Computed values

HISS predicts that In3Al2P3Sb2 (space group R3m, #160) has a computed Eg (direct) of 0.558 eV and a hole effective mass (harmonic mean over directions) of 0.210 m₀.

HLE17 gives baddeleyite-type HfO2 a computed Eg (direct) of 4.439 eV. Experiment gives it a smallest direct gap of 5.61 eV (monoclinic, powder, 300 K, diffuse reflectance).

SCAN predicts that K2SnI6 (space group Fm-3m, #225) has a computed Eg (direct) of 0.246 eV.

HSEsol predicts that β-HgS (space group F-43m, #216) has a computed Eg (direct) of 0.328 eV. Measurements on HgS (F-43m) find an optical gap of 0.54 eV (film, absorption edge from transmission and reflection).